At the GAM level, a two-dimensional (2D) nanosheet of C1 Nb2 Se2 (P$\bar{3}$m1) (2-layer) shows a calculated E$_{g}$ of 0.00 eV.
According to DFT-PBEsol, a two-dimensional (2D) nanosheet of S1 Se1 Zr1 has a calculated E$_{g}$ of 0.79 eV.
According to DFT (r2SCAN), N4 Y1 Zr5 (C2/m) has a calculated E$_{g}$ of 0.00 eV.
Measurements on As1 Zn1 (Pbca) find a band gap of 0.9 eV (diffuse reflectance). According to hybrid DFT (HSE06), As1 Zn1 (P2$_{1}$/c) has a calculated E$_{g}$ of 0.89 eV.
According to hybrid DFT (HSE06), Ni1 O3 Pd1 (Imm2) has a calculated E$_{g}$ of 0.90 eV.
According to hybrid DFT (HSE06), CaLaCrWO6 (Pc) has a calculated E$_{g}$ of 1.32 eV.
According to hybrid DFT (HSE06), Al1 Ta2 W1 (P4/mmm) has a calculated E$_{g}$ of 0.00 eV.
At the hybrid DFT (HSE06) level, Fe1 Mg14 Ni1 O16 (P4/mmm) shows a calculated E$_{g}$ of 3.65 eV.
According to DFT (r2SCAN), the (010) surface of Ag2TeS2Se (Cmc21) (12.6 Å film) has a calculated E$_{g}$ of 1.24 eV.
At the DFT (LDA) level, Lu1 Y1 (P$\bar{6}$m2) (m/n superlattice, m = 1, n = 1) shows a calculated E$_{g}$ of 0.00 eV.
At the r2SCAN+rVV10 level, Al1 Au1 Te2 (I$\bar{4}$2m) shows a calculated E$_{g}$ of 1.51 eV.
According to GW (G0W0@PBE), C12O12Ru4S4 (I-43m) (at 3 GPa) has a calculated E$_{g}$ of 4.10 eV.
At the rVV10 level, C6H6BrNO (P21) shows a calculated E$_{g}$ of 3.43 eV.
Experimentally, unstrained Ga1 N1 (hexagonal, P63mc) has a band gap of 3.4 eV. At the DD-r2SCANH level, Ga1 N1 (+1.5% shear deformation between [0001] and [1$\bar{1}$00]) shows a calculated E$_{g}$ of 3.51 eV.
At the HISS level, Al2 Ga1 Mg1 Sr1 (Imm2) shows a calculated E$_{g}$ of 0.00 eV.
Experiment gives Lu2S3 (corundum, R-3c) a band gap of 3.18 eV. At the DFT (r2SCAN) level, Lu2S3 (R-3) shows a calculated E$_{g}$ of 2.61 eV.